1. NaZn4P3 in R-3m: r²SCAN (remark: without LO-TO splitting) maximum zone-center phonon frequency (no LO-TO splitting) 333 cm^-1
2. Cu3OI in Pm-3m: GGA-PBEsol lowest zone-center optical phonon frequency (negative if imaginary) -109.4 cm^-1
3. rhombohedral BiAlO3: r²SCAN magnetic moment per atom 0.00 μB/atom
4. Sn3HfTi2O9 in P4mm, fixed Pb3HfTi2O9 cell: r²SCAN calculated minimum vertical band gap 2.197 eV
5. BiSbSe3 in R3m, 2D sheet, 2 monolayers: PET-OMAD-S+D3(BJ) (machine-learned potential) cleavage energy 0.68 J/m^2
6. CaMgSi in Pnma: r²SCAN calculated band gap Eg 0.17 eV; vs measured: band gap 0.26 eV (photoemission)
7. Ca3MnO2(OH)5 in P-1: r2SCAN+U+rVV10 crystallographic density Dx 2.79 g/cm3
8. cubic BAs in F-43m, -1.5% biaxial strain in the (001) plane: PET-OMat-S+D3(BJ) (machine-learned potential) strain energy per atom 6.225 meV per atom, average in-plane stress (tensile positive) -4.922 GPa
9. CaThO3 in Pnma: r²SCAN magnetic moment per atom 0.00 μB/atom
10. rock-salt CsF in Fm-3m, -1% (001) biaxial strain: GGA-PBEsol lowest zone-center optical phonon frequency (negative if imaginary) 110.5 cm^-1
11. Ac2GeF2 in P-3m1: DD-r2SCANH with spin-orbit coupling lowest direct band-to-band transition energy minus band gap in DD-r2SCANH 0.15 eV
12. NbSb2 in C2/m: r2SCAN+rVV10 atomic volume 22.6 Å3/atom; vs measured: volume 22.35 Å³/atom (diffraction)